At the GGA-PBEsol level, TaW7 (Im-3m) (remark: doubtful) shows a mixing enthalpy (reference states: W and Ta, both in space group Im-3m) of -52.01 meV/atom. At the GGA-PBE level, Ni8As (I4/mmm) (spin-paired calculation) shows a ρ of 9.03 g/cm^3, an atomisation energy per atom of 4.61 eV per atom and a DOS at E_F of 1.96 per eV per atom. According to r2SCAN meta-GGA, CaSi2CN2 (Cc) has a ρ of 3.27 g/cm^3 and an atomisation energy per atom of 5.60 eV per atom. At the HSE03 level, ScAlN2 (P-4m2) (biaxial ε_∥ = +2%, (001) plane) shows a calculated minimum vertical band gap of 3.916 eV. According to GGA-PBEsol, GaAlP2 (P-4m2) (biaxial ε_∥ = +3.6%, (110) plane) (remark: doubtful) has a half-trace of the in-plane stress tensor (compression negative) of 4.125 GPa. According to r2SCAN meta-GGA, Rh (Fm-3m) has a DOS near E_F (about ±0.4 eV) of 1.296 states/eV per atom. At the r²SCAN+U level, FeV2O6 (C2/m) (remark: the magnetic order is undecided) shows a net spin moment of 0.0 μ_B/atom. At the r²SCAN+rVV10 level, BaTl2 (P6_3/mmc) shows a V/N of 34 Å³/atom. At the r2SCAN meta-GGA level, antiperovskite Mn3PdN (Pm-3m) shows a V/N of 13 Å³/atom. As measured, it has a volume of 12.60 Å³/atom (diffraction). According to MACE-MPA-0 (machine-learned potential), Ti2RuC (P6_3/mmc) has a lowest zone-centre optic mode frequency (negative when imaginary) of 37.98 cm-1. According to HSE06 hybrid DFT, TlNO2 (P3121) has an enthalpy of formation of -0.3 eV per atom. Experimentally, TlNO2 (cubic, Pm-3m) has a formation enthalpy of -142 kJ/mol (298 K). According to rev-vdW-DF2, alpha-molybdic anhydride (Pnma) (sheared by +1.8% between the [010] and [100] axes) has a conduction-band effective mass of 0.94 m₀. According to PET-MAD-S 1.6 (machine-learned potential), a sheet of cadmium dichloride (remark: without LO-TO splitting) has a highest phonon wavenumber at q = 0 (without LO–TO splitting) of 228 cm-1. According to PBEsol+DMFT at 600 K with a fixed double counting, paramagnetic, Ba3MnN3 (P6_3/m) (double counting: fixed, kelvin: 600) has a calculated paramagnetic-phase band gap from dynamical mean-field theory of 0.0 eV, a DMFT mass enhancement of 2.3, a DMFT Sommerfeld coefficient C_el/T per formula unit of 27.2 mJ/(mol K²), a largest dynamically screened local magnetic moment along a single axis in the paramagnetic phase (DMFT) of 1.2 μ_B and a maximum DMFT instantaneous local moment √⟨m_z²⟩ of 2.05 μ_B. According to r²SCAN+rVV10, Hf2TiN4 (Fd-3m) has a ρ of 8.81 g/cm^3 and an atomisation energy per atom of 7.12 eV per atom. At the r2SCAN meta-GGA level, PbHg(SCN)4 (I222) (remark: without LO-TO splitting) shows a highest phonon wavenumber at q = 0 (without LO–TO splitting) of 2140 cm-1. According to r²SCAN+U, perovskite FeTiO3 (Pnma) has a ρ of 4.97 g/cm^3 and a formation energy with respect to competing phases of 63 meV/atom. As measured, FeTiO3 (ilmenite, R-3) has a density of 4.8 g/cm³ (specific gravity). According to the Bethe-Salpeter equation (on r²SCAN's bands), SiBrCl (P2_1/m) has a Bethe-Salpeter binding energy E_b of the first singlet exciton of 1.009 eV, a first bright exciton energy above S_1 of 0.000 meV, a total oscillator strength density of the lowest-lying bright exciton of 1.21 per nm³, an oscillator strength f of the lowest-energy bright exciton, maximized over light polarization of 3.6 per nm³ and an E(S_1) − E(T_1) of 191.5 meV. According to GGA-PBEsol, WMoBSi (P3m1) (at the lattice parameters of WMoCSi) has a DOS near E_F (about ±0.2 eV) of 0.734 states/eV per atom, a mean magnitude of the group velocity on the Fermi surface of 3.488 10⁵ m/s, a direction-averaged Drude plasma frequency of 5.104 eV, an ω_p (basal plane) of 4.781 eV, an ω_p ∥ c of 5.696 eV and a direction-averaged ρλ of 7.976 10⁻¹⁶ Ω m². At the r2SCAN meta-GGA level, TiCuAu (Imm2) shows a ρ of 11.33 g/cm^3, a formation energy with respect to competing phases of -5 meV/atom, an atomisation energy per atom of 4.32 eV per atom and a DOS at E_F of 0.34 per eV per atom. At the rev-vdW-DF2 level, InGa2Se3 (C2/m) shows a V/N of 27 Å³/atom. According to vdW-DF3-opt2, Lu2GeI2 (R-3m) has a ρ of 7.41 g/cm^3 and a formation energy with respect to competing phases of -51 meV/atom. According to GGA-PBE, U9Ge2C8 (I4/mmm) has a maximum local magnetic moment of 2.30 μ_B, a spontaneous magnetization of 0.23 T, an absolute spin polarisation at the Fermi level of 24 % and a FM stabilisation energy against the most favourable competing order of 0.0 meV per magnetic atom. According to r²SCAN+U+rVV10, V2O3F (Cmcm) has a V/N of 11 Å³/atom.